Calculated properties

[r2SCAN+rVV10] Cd₂GeBr₆ in #162: out-of-plane distance between a layer's outermost nuclei = 3.17 Å, lattice strain on going from bulk to free-standing monolayer = 0.0 %, repeat distance per layer in the bulk = 6.30 Å, shortest interlayer contact distance d_min = 3.86 Å
[r2SCAN+rVV10 with HSE06 band edges] 2H-WSe2 in P63/mmc, O on Se's site, in the growth that favours it most: defect formation enthalpy with the Fermi energy at midgap = 0.67 eV
[DFT-r2SCAN] ScNiPt₂ intermetallic in #123: magnetic polarization J = 0.12 T, P(E_F) = -65 %
[r2SCAN+U] rubidium nickel fluoride (Rb₄Ni₃F₁₀) in #139: energy separation to the next valence band of the same spin = 0.00 eV
[r2SCAN+rVV10] InCsGe₂I₆ in #146: E_f = -0.62 eV/atom
[PET-OMat-S (machine-learned potential)] ScCu₄Zn intermetallic in #216: lowest Γ-point phonon frequency excluding acoustic modes (imaginary reported as negative) = 88.13 cm-1
[r2SCAN+rVV10] CsSbS6 in P21/c: hole effective mass at 6° from the normal to the ab plane = 2.1 m0, m*_h,b = 3.9 m0, hole mass 6° off the a-axis = 5.0 m0
[Eliashberg theory (on r2SCAN's linear response, with PBEsol's spin-orbit correction)] beta-Sn in #141: r2SCAN superconducting coherence length in the clean limit, including any spin-orbit correction = 291 nm, electron–phonon coupling constant times mean square phonon energy (r2SCAN, including any spin–orbit correction) = 82 meV², logarithmic moment ω_log of the Eliashberg spectral function at the r2SCAN level, after any spin-orbit correction = 8.7 meV
[r2SCAN+D3] cubic NbC: E_f = -0.66 eV/atom; vs measured: formation enthalpy = -138.9 kJ/mol (298 K)
[DFT-PBEsol] MnLi₅ intermetallic in #65, with the lattice vectors of MnPt₅: mean density of states in a window of roughly ±0.2 eV centred on E_F = 0.632 states/eV per atom, DOS spin polarization near E_F = -38.26 %, largest local spin magnetic moment μ_spin = 3.900 μB
[DFT-r2SCAN] Ti₄Fe₃Ir intermetallic in #123: iridium site moment = 0.07 μB
[SG4] lithium tin sulfide (LiSnS₂) in #166: mean density of states in a window of roughly ±0.4 eV centred on E_F = 0.327 states/eV per atom
[DFT-HSE06] CaMgGe2O6 in C2/c, O vacancy, site 8f at 0.14 0.26 0.66 (remark: further charges may be stable): E(2+/0) - E_VBM = 2.65 eV, E_CBM - E(2+/0) = 2.53 eV
[PET-OMat-S (machine-learned potential)] vanadium titanium oxide (V₂Ti₂O₇) in #12: lowest Γ-point phonon frequency excluding acoustic modes (imaginary reported as negative) = -27.31 cm-1
[DFT-HSE06] Sn₅Si₄C₃ in #6, with the lattice vectors of Ge₅Si₄C₃: calculated band gap = 0.00 eV
[DFT-r2SCAN] LaRhGa2 in Cmcm: ω_p = 3.94 eV, rms Fermi velocity ⟨v_F²⟩^(1/2) = 4.89 ×10⁵ m/s, ρ_0λ product = 16.3 ×10⁻¹⁶ Ω m², minimum unscreened plasma frequency = 3.78 eV, largest principal plasma frequency = 4.18 eV, ρλ product along the best axis = 14.5 ×10⁻¹⁶ Ω m²
[HLE17] BaSeBr in #71, uniaxial [010] strain of -1.5%: calculated minimum direct band gap = 2.263 eV
[DFT-r2SCAN] Li₄RhCuSn₂ intermetallic in #115: N(E_F) with SOC = 0.34 per eV per atom
[optB88-vdW] Pd₂TeSe₆ in #162 (remark: without LO-TO splitting): top zone-centre optical mode = 201 cm-1
[r2SCAN+rVV10] cubic LiBr(100)/cubic Si(100) junction, fit 2: d_min (film–substrate) = 2.49 Å, dipole-induced potential shift at the interface = -1.04 eV
[DFT-HSE06] lithium scandium aluminum sulfide (Li₃Sc₂AlS₆) in #12: calculated E_g^dir = 3.22 eV, calculated band gap in the presence of spin-orbit coupling = 2.62 eV
[DFT-r2SCAN] NbGe₂/N-terminated diamond(110) Schottky junction: interfacial energy = 5.54 J/m²
[G0W0 with spin-orbit coupling] Ga₂ZnGeN₄ in #7: calculated band gap = 3.25 eV; vs measured: Ga2ZnGeN4 (alloy, P63mc): band gap = 3.02 eV
[DFT-r2SCAN] Ti₂AgLi₃Cs₄Te₈ in #5: shortest Te–neighbor distance in the first coordination shell = 2.619 Å, first-shell Te bond distance (max.) = 2.815 Å
[r2SCAN+rVV10] Li₂₆MgBi₉ intermetallic in #193: E_f = -0.58 eV/atom
[DFT-r2SCAN] lithium titanium oxide (Li₂Ti₂O₅) in #12: shortest Ti–O bond length = 1.74 Å, shortest Li–O bond length = 1.94 Å
[DFT-r2SCAN] potassium lead protactinium oxide (K₃Pb₂PaO₆) in #164: cell volume per atom = 19.6 A^3/atom
[r2SCAN+U] K3MnRe2O9 in P-3m1: L* value = 48, color coordinate a* = 1, b* (CIELAB color) = -15, colour coordinate C* (CIELAB) = 15
[optB86b-vdW] scandium indium telluride (ScInTe₃) in #160: magnetization M = 0.00 μ_B/atom
[DFT-r2SCAN] LaMgNi₂ intermetallic in #194: absolute value of the nuclear quadrupole coupling constant of magnesium = 14.7 MHz, maximum magnesium nuclear quadrupole resonance (NQR) frequency = 4.42 MHz, Ni-site V_zz = 4.23 ×10²¹ V/m², Ni quadrupolar asymmetry parameter η_Q = 0.00, absolute value of the nuclear quadrupole coupling constant of nickel = 16.6 MHz, maximum nickel nuclear quadrupole resonance (NQR) frequency = 8.28 MHz
[a fit to the RPA's screening (on r2SCAN's bands)] LiCuMgSe2 in P3m1: inverse screening length = 1.24 Å⁻¹
[r2SCAN+rVV10 with HSE06 band edges] sodium magnesium telluride (Na₁₄Mg₂Te₉) in #147, Li-on-Mg substitution (remark: further charges may be stable): E(0/-) - E_VBM = 1.09 eV, E_CBM - E(0/-) = 1.94 eV